Computed values

| Formula | Symmetry | Case | Functional | Remark | Result | expt. |
|---|---|---|---|---|---|---|
| Sc5SbS4 | Immm, orthorhombic | - | r2SCAN | - | real part of the dielectric function at 633 nm -1.3; imaginary part of the dielectric constant at a wavelength of 633 nm 4.1 | - |
| magnesium bismuthate | P4_2/mnm, tetragonal | - | GW (G0W0@HSE06) | - | calculated min. direct gap 1.59 eV; renormalisation factor Z at the valence-band maximum 0.74; quasiparticle renormalization factor Z at the CBM 0.80; calculated band gap including spin-orbit coupling 1.63 eV; calculated minimum vertical band gap in the presence of SOC 1.63 eV | optical gap = 1.8 eV (at an unstated temperature, on a degenerate n-type polycrystal), band gap = 1.8 eV (powder, optical band gap) |
| W2SeS3 | P-6m2 | at 300 K | r²SCAN+rVV10 | - | force from third-order IFCs as % of that from second-order IFCs at classical thermal displacements 12; Γ_4ph as a percentage of Γ_total for heat-carrying phonons 4; coherences' conductivity κ_C as a percentage of total lattice thermal conductivity 0.00 | - |
| MnCuTe4 | P2/m, monoclinic | - | r²SCAN+rVV10 | - | density 6.67 g/cc | - |
| Nb18Ti5FeO36 | P3, trigonal | - | r²SCAN+U | - | density 5.37 g/cc; energy relative to competing phases 36 meV per atom; N(E_F) 0.12 per eV per atom | - |
| barium zirconium borate | R-3c, rhombohedral | at 300 K | r2SCAN | - | force from third-order IFCs as % of that from second-order IFCs at classical thermal displacements 14; Γ_4ph as a percentage of Γ_total for heat-carrying phonons 27; coherences' conductivity κ_C as a percentage of total lattice thermal conductivity 22 | - |
| open-framework silicon (Si24) | - | at 300 K | r2SCAN | - | cutoff frequency for 90% of the phonon heat transport in 100 nm grains 257 cm-1 | - |
| FeRaTeO6 | P312, trigonal | neutral F at an interstitial site, 27-atom cell, from the pure elements | SOGGA11 | doubtful: it includes the strain energy of another functional's geometry | defect formation energy -0.7 eV | - |
| BePbLi2O4 | I-4, tetragonal | - | r2SCAN | - | conduction-band density-of-states effective mass 0.47 mₑ; conduction-band effective DOS at 300 K 8.2e+18 cm⁻³; CB1–CB2 separation 4.64 eV; effective hole mass 2.9 mₑ; m_h* (DOS) 5.9 mₑ; valence band effective density of states N_v at 300 K 3.6e+20 cm⁻³ | - |
| V4AlS8 | F-43m, cubic | - | r²SCAN+D3 | - | formation energy per atom -1.2 eV per atom | - |
| tetragonal TaO2(110) on cubic Ge(100) | - | - | r²SCAN+rVV10 | - | shortest nearest-neighbor distance across the interface 1.94 Å; interfacial dipole -0.916 eV | - |
| ZnCaBaTe3 | Cmcm, orthorhombic | p-type carriers | HSE06+SOC | - | Seebeck coefficient S at T = 300 K and doping concentration 1e+18 cm⁻³ 416 μV/K; Seebeck coefficient S at T = 300 K and doping concentration 1e+19 cm⁻³ 233 μV/K; Seebeck coefficient S at T = 300 K and doping concentration 1e+20 cm⁻³ 110 μV/K; Seebeck coefficient S at T = 300 K and doping concentration 1e+21 cm⁻³ 28 μV/K | - |
| PdTiSb | F-43m, cubic | - | r2SCAN | - | distance between the nearest palladium and antimony atoms 2.70 Å; distance between the nearest titanium and palladium atoms 2.70 Å | - |
| CaPdSi | P21/c | - | r2SCAN | - | percent change in lattice parameter a per 1% change in volume 0.41; Δb/b (%) per 1% ΔV/V 0.51; axial strain ε_c (%) at a volume strain of 1% 0.17 | - |
| Sb2S2Te | R3m, rhombohedral | 2D sheet, 1 layer | rVV10 | - | energy of cleavage 0.5 J/m2 | - |
| CuTa8 | I4/mmm, tetragonal | - | PBEsol | - | lowest ω_opt(Γ) (< 0 if imaginary) 83.33 cm-1 | - |
| copper indium sulfide | R3m, rhombohedral | - | r2SCAN | - | lowest ω_opt(Γ) (< 0 if imaginary) 44.19 cm-1 | - |
| β-gallium oxide | C2/m, monoclinic | O-O pair (O_i–O_i) | HSE06 | - | metastable (-/2-) defect level above the top of the valence band 2.55 eV; metastable (-/2-) defect level below the bottom of the conduction band 1.63 eV | - |
| Zn4Se2STe | Pm | - | rVV10+U | - | electron effective mass m* 0.10 mₑ | - |
| Fe3Bi3Sr6BaO16 | I4mm, tetragonal | - | r²SCAN+U | - | net spin moment 0.0 μB/atom | - |
| Zr2Pd9In | P4/mmm | - | r2SCAN | - | Bader volume averaged over Zr sites 12.4 Å3; Bader volume averaged over Pd sites 16.9 Å3; Bader volume averaged over In sites 14.9 Å3 | - |
| ScMnTlBr6 | P-31c, trigonal | - | r²SCAN+U+rVV10 | - | magnitude of e²qQ/h at the Br site 96.1 MHz; highest zero-field quadrupole resonance frequency of the Br nuclei 48.4 MHz | - |
| CuK2Br4 | P4/mmm, tetragonal | - | r²SCAN+rVV10 | - | cell volume per atom 33 Å³/atom | - |
| Zn(NO3)2 | Pa-3 | - | HSE06 | - | calculated min. direct gap 5.57 eV; calculated band gap including spin-orbit coupling 5.52 eV | - |